{"formula": "Pt2Rh2Ti3", "sg": "C2/m, #12", "xc": "DFT-r2SCAN", "energy above the ground-state hull [meV/atom]": 34, "atomization energy per atom [eV atom⁻¹]": 6.08, "DOS at E_F [per eV per atom]": 0.72, "unrenormalised electronic heat capacity coefficient [mJ/(mol K²)]": 11.97, "density [g/cc]": 11.66, "ΔH_f (incl. SOC) [eV atom⁻¹]": -0.890}
{"formula": "BaGaGe", "sg": "P-6m2, #187", "xc": "DFT-r2SCAN", "energy above the ground-state hull [meV/atom]": 9, "atomization energy per atom [eV atom⁻¹]": 3.56, "DOS at E_F [per eV per atom]": 0.42, "unrenormalised electronic heat capacity coefficient [mJ/(mol K²)]": 2.97, "density [g/cc]": 5.59}
{"formula": "CrMgZr", "sg": "P4/nmm, #129", "xc": "DFT-r2SCAN", "energy above the ground-state hull [meV/atom]": 76, "atomization energy per atom [eV atom⁻¹]": 3.57, "DOS at E_F [per eV per atom]": 0.54, "unrenormalised electronic heat capacity coefficient [mJ/(mol K²)]": 3.84, "density [g/cc]": 4.71}
{"formula": "Sr3Mg2Bi4", "sg": "C2/m", "xc": "r²SCAN+rVV10", "energy above the ground-state hull [meV/atom]": 25, "atomization energy per atom [eV atom⁻¹]": 3.03, "DOS at E_F [per eV per atom]": 0.17, "unrenormalised electronic heat capacity coefficient [mJ/(mol K²)]": 3.69, "density [g/cc]": 6.35, "ΔH_f (incl. SOC) [eV atom⁻¹]": -0.837}
{"formula": "Mn4S8Ti", "sg": "R-3m, #166", "xc": "DFT-r2SCAN", "energy above the ground-state hull [meV/atom]": 71, "atomization energy per atom [eV atom⁻¹]": 4.15, "DOS at E_F [per eV per atom]": 0.40, "unrenormalised electronic heat capacity coefficient [mJ/(mol K²)]": 12.2, "density [g/cc]": 3.59}
{"formula": "Ir2Ni", "sg": "P-3m1, #164", "case": "-1% strain applied along the [11-20] axis", "xc": "PBEsol+DMFT", "electronic specific heat coefficient C_el/T [mJ/(mol K²)]": 10.218}
{"formula": "IrMgNi2", "sg": "Cmmm, #65", "xc": "DFT-r2SCAN", "energy above the ground-state hull [meV/atom]": 106, "atomization energy per atom [eV atom⁻¹]": 4.65, "DOS at E_F [per eV per atom]": 0.85, "unrenormalised electronic heat capacity coefficient [mJ/(mol K²)]": 8.04, "density [g/cc]": 10.99, "ΔH_f (incl. SOC) [eV atom⁻¹]": -0.121}
{"formula": "tetragonal PdO", "sg": "P42/mmc", "xc": "DFT-PBEsol", "linear CTE α_avg (300 K) [ppm/K]": 5.219, "thermodynamic Grüneisen parameter γ_th at 300 K": 1.058, "C_p(300 K) [J/(mol K)]": 38.44, "entropy at 298.15 K [J/(mol K)]": 40.70, "lab value": "linear thermal expansion coefficient 7.7 10⁻⁶/K (tetragonal, along c, 293 to 1023 K), heat capacity 31.4 J/(mol K) (298 K), standard entropy 38.94 J/(mol K) (298 K)"}
{"formula": "Al3V12W", "sg": "Pmmm, #47", "xc": "DFT-r2SCAN", "energy above the ground-state hull [meV/atom]": 84, "atomization energy per atom [eV atom⁻¹]": 4.81, "DOS at E_F [per eV per atom]": 1.19, "unrenormalised electronic heat capacity coefficient [mJ/(mol K²)]": 45.1, "density [g/cc]": 6.60, "ΔH_f (incl. SOC) [eV atom⁻¹]": -0.136}
{"formula": "Pt2PdNi3", "sg": "P3m1", "xc": "PBEsol+DMFT", "electronic specific heat coefficient C_el/T [mJ/(mol K²)]": 78.30}
{"formula": "β-Li2O3Ti", "sg": "C2/c, #15", "xc": "DFT-r2SCAN", "C_V at 50 K [J/(mol K)]": 7.2, "C_V at 100 K [J/(mol K)]": 32.4, "C_V at 200 K [J/(mol K)]": 83.4, "C_V at 298 K [J/(mol K)]": 111.0, "C_V at 600 K [J/(mol K)]": 138.0, "C_V at 1000 K [J/(mol K)]": 145.2, "lab value": "heat capacity 111.1 J/(mol K) (298.15 K, National Bureau of Standards selected value)"}
{"formula": "CNVW3", "sg": "Imm2, #44", "case": "(010)-plane biaxial strain: +1.5%", "xc": "PBEsol+DMFT", "electronic specific heat coefficient C_el/T [mJ/(mol K²)]": 6.282}
{"formula": "Ga2Mg2SrZn2", "sg": "R-3m, #166", "xc": "DFT-r2SCAN", "energy above the ground-state hull [meV/atom]": 12, "atomization energy per atom [eV atom⁻¹]": 2.30, "DOS at E_F [per eV per atom]": 0.24, "unrenormalised electronic heat capacity coefficient [mJ/(mol K²)]": 3.99, "density [g/cc]": 4.55}
{"formula": "Au4Ca3In2Zn2", "sg": "P-3m1, #164", "xc": "DFT-r2SCAN", "energy above the ground-state hull [meV/atom]": 67, "atomization energy per atom [eV atom⁻¹]": 3.12, "DOS at E_F [per eV per atom]": 0.41, "unrenormalised electronic heat capacity coefficient [mJ/(mol K²)]": 10.7, "density [g/cc]": 8.35, "ΔH_f (incl. SOC) [eV atom⁻¹]": -0.607}
{"formula": "AgGa3Zn", "sg": "Cmcm, #63", "xc": "DFT-r2SCAN", "energy above the ground-state hull [meV/atom]": 96, "atomization energy per atom [eV atom⁻¹]": 2.50, "DOS at E_F [per eV per atom]": 0.25, "unrenormalised electronic heat capacity coefficient [mJ/(mol K²)]": 2.90, "density [g/cc]": 7.18}
{"formula": "ordered Ba2.5Ca0.5Mg2", "sg": "P4/mmm, #123", "xc": "DFT-r2SCAN", "energy above the ground-state hull [meV/atom]": 31, "atomization energy per atom [eV atom⁻¹]": 1.95, "DOS at E_F [per eV per atom]": 0.85, "unrenormalised electronic heat capacity coefficient [mJ/(mol K²)]": 10.00, "density [g/cc]": 3.07}
{"formula": "C4Nb2WZr", "sg": "R3m, #160", "xc": "PBEsol+DMFT", "electronic specific heat coefficient C_el/T [mJ/(mol K²)]": 6.272}
{"formula": "Au4CuGe", "sg": "C2/m, #12", "xc": "DFT-r2SCAN", "energy above the ground-state hull [meV/atom]": 103, "atomization energy per atom [eV atom⁻¹]": 3.50, "DOS at E_F [per eV per atom]": 0.29, "unrenormalised electronic heat capacity coefficient [mJ/(mol K²)]": 4.08, "density [g/cc]": 14.59, "ΔH_f (incl. SOC) [eV atom⁻¹]": 0.075}
{"formula": "Ba2BiPSn", "sg": "P21/m, #11", "xc": "r²SCAN+rVV10", "energy above the ground-state hull [meV/atom]": 34, "atomization energy per atom [eV atom⁻¹]": 3.75, "DOS at E_F [per eV per atom]": 0.05, "unrenormalised electronic heat capacity coefficient [mJ/(mol K²)]": 0.55, "density [g/cc]": 5.52, "ΔH_f (incl. SOC) [eV atom⁻¹]": -0.946}
{"formula": "non-crystalline Co55Nb20Hf10Si15 (at.%)", "xc": "DFT-r2SCAN", "remark": "a learned potential made the glass", "S_vib at T = 300 K [k_B per atom]": 3.64, "E_ZPE [meV/atom]": 36.9}
{"formula": "(SiO2)0.757(Al2O3)0.081(SrO)0.162 glass", "xc": "r²SCAN+rVV10", "remark": "a learned potential made the glass", "S_vib at T = 300 K [k_B per atom]": 1.90, "E_ZPE [meV/atom]": 96.6}
{"formula": "Ge2Pd3Sc2", "sg": "C2/m, #12", "xc": "DFT-r2SCAN", "energy above the ground-state hull [meV/atom]": 89, "atomization energy per atom [eV atom⁻¹]": 4.85, "DOS at E_F [per eV per atom]": 0.38, "unrenormalised electronic heat capacity coefficient [mJ/(mol K²)]": 6.30, "density [g/cc]": 7.75}
{"formula": "S10V4Zr", "sg": "P-3m1, #164", "xc": "PBEsol+DMFT", "electronic specific heat coefficient C_el/T [mJ/(mol K²)]": 51.45}
{"formula": "AuInSr", "sg": "P-6m2, #187", "xc": "DFT-r2SCAN", "energy above the ground-state hull [meV/atom]": 34, "atomization energy per atom [eV atom⁻¹]": 3.25, "DOS at E_F [per eV per atom]": 0.52, "unrenormalised electronic heat capacity coefficient [mJ/(mol K²)]": 3.66, "density [g/cc]": 7.99, "ΔH_f (incl. SOC) [eV atom⁻¹]": -0.719}